First-principles data

| Formula | Space group | System | Theory | Remark | Atomic volume [Å³ per atom] | observed |
|---|---|---|---|---|---|---|
| MgTiRu2 | P4/mmm | - | MS-PBEl | - | 14.8 | - |
| indium monobismuthide | Fm-3m | - | HSE06 | - | 30.4 | InBi (P4/nmm): volume 29.88 Å³/atom (diffraction) |
| tricopper germanide | Fm-3m | - | r²SCAN | - | 12.4 | - |
| HfPtSe4 | P1 | ordered, space group Cm, 33% unlike pairs | MACE-MPA-0+D3(BJ) (machine-learned potential) | - | 22.8 | - |
| CaLaPt | P4/mmm | - | r²SCAN | - | 33.3 | - |
| RbVCl6 | C2/m | - | PET-OMat-S (machine-learned potential) | doubtful: it relaxed to a cell whose proportions differ from the given one's by over 8% | 32.2 | - |
| Ni7Cu4Zn | P-1 | - | r²SCAN | - | 10.9 | - |
| BaAl4Te7 | Pmn21 | - | r2SCAN+rVV10 | - | 33.3 | - |
| Ba7HfZr6O21 | R-3 | - | r²SCAN | - | 14.8 | - |
| Na2CuSnSe4 | I-4 | - | r2SCAN+rVV10 | - | 25.4 | - |
| In5NP2As2 | R3m | P = 2 GPa | r2SCAN+D3(BJ)-ATM | - | 23.8 | - |
| SrLaPt2In4 | Amm2 | - | r²SCAN | - | 24.1 | - |